{"compound": "In3Al2P3As2", "space_group": "Imm2", "method": "r2SCANh", "calculated minimum direct band gap [eV]": 1.753}
{"compound": "Li7 O6 Ta1", "space_group": "No. 146", "system": "sheared by +4.5% between the [11-20] and [1-100] axes", "method": "LMBJ", "calculated minimum direct band gap [eV]": 6.370}
{"compound": "BeGeN2", "space_group": "Pna21", "method": "MS-PBEl", "calculated minimum direct band gap [eV]": 3.937, "measured": "BeGeN2 (Pmc21): band gap 4.9 eV (powder, diffuse reflectance)"}
{"compound": "Bi1 In1 S6 Sb2", "space_group": "No. 160", "method": "HSE06+D3(BJ)", "calculated minimum direct band gap [eV]": 1.154}
{"compound": "zinc-blende MgSe", "space_group": "F-43m", "system": "+3% biaxial strain in the (001) plane, other dimensions held", "method": "LDA", "calculated minimum direct band gap [eV]": 2.250, "measured": "unstrained MgSe (zinc blende, F-43m): band gap 4.05 eV (300 K)"}
{"compound": "Se2 W1", "space_group": "No. 187", "method": "HSEsol", "calculated minimum direct band gap [eV]": 1.932, "measured": "Se2 W1 (2H, P63/mmc): smallest direct gap 1.78 eV (single crystal, 117 K, A exciton series limit, n = 2 to 5, thickness above 200 nm, exciton absorption series)"}
{"compound": "As1 Ba1 F1 Mg1", "space_group": "No. 129", "method": "HSE06", "calculated minimum direct band gap [eV]": 2.199}
{"compound": "MgTlO6I", "space_group": "P312", "method": "HSE06", "calculated minimum direct band gap [eV]": 2.409}